First-principles data

Compound	Space group	Case	Theory	Sommerfeld coefficient [mJ/(mol K²)]	experiment
nickel aluminum boride NiAl2B2	P4/mbm	-	PBEsol+DMFT	3.560	-
VS2 (vanadium(IV) sulfide)	R-3m	-	PBEsol+DMFT	10.245	-
PdSi (palladium monosilicide)	Pm-3m	pressurized to 3 GPa	PBEsol+DMFT	1.582	-
PdPS (palladium phosphide sulfide)	P213	(001) face, film thickness 5.8 Å	PBEsol+DMFT	2.637	-
V6NO	R-3	-	PBEsol+DMFT	20.576	-
lanthanum nickel silicide LaNi2Si2	I4/mmm	-	PBEsol+DMFT	8.570	-
intermetallic GaPd2Cu	Fm-3m	-	PBEsol+DMFT	3.464	-
IrRh8	I4/mmm	-	PBEsol+DMFT	30.123	-
PdPtBi2	P-3m1	-	PBEsol+DMFT	4.944	-
tantalum titanium carbide Ta4TiC5	Immm	(010) face, film thickness 4.4 Å	PBEsol+DMFT	9.76	-
intermetallic VPt3	Pm-3m	+3% [001] uniaxial strain, lateral dimensions fixed	PBEsol+DMFT	46.32	-
intermetallic ScTiIrNi	F-43m	(110) face, film thickness 6.6 Å	PBEsol+DMFT	12.352	-
titanium aluminum carbide Ti3AlC	Pm-3m	-	PBEsol+DMFT	7.580	-
intermetallic Rh2ZnAl	P4/mmm	-	PBEsol+DMFT	2.904	-
titanium nickel silicide TiNi2Si2	Fmmm	-	PBEsol+DMFT	9.280	-
intermetallic MgCo2Pb	P4/mmm	-	PBEsol+DMFT	8.312	-
RbNiSe2	I-4m2	-	PBEsol+DMFT	8.196	-
yttrium titanium germanide YTiGe	P4/nmm	lattice fixed to that of YZrGe	PBEsol+DMFT	8.205	-
VSi	P213	-	PBEsol+DMFT	2.774	-
kotulskite (palladium monotelluride) (PdTe)	-	-	PBEsol+DMFT	2.524	Sommerfeld coefficient 6.3 mJ/(mol K²) (below 10 K, from the heat capacity, on a polycrystal)
Nb2CrMn	Fm-3m	(110) surface, 4.3 Å film	PBEsol+DMFT	44.36	-
RhAl (rhodium aluminide)	P4/mmm	-	PBEsol+DMFT	1.182	-
CaIrNiP2	I-4m2	-	PBEsol+DMFT	8.405	-
intermetallic W2Co3Ni3	R32	-	PBEsol+DMFT	17.904	-